The first ionization potential of magnesium is 7.65 eV.

Hafnium's first ionization potential is 6.83 eV.

In the gas phase, sodium has a first ionization potential of 5.14 eV as a free atom.

The first ionization potential of thulium is 6.18 eV.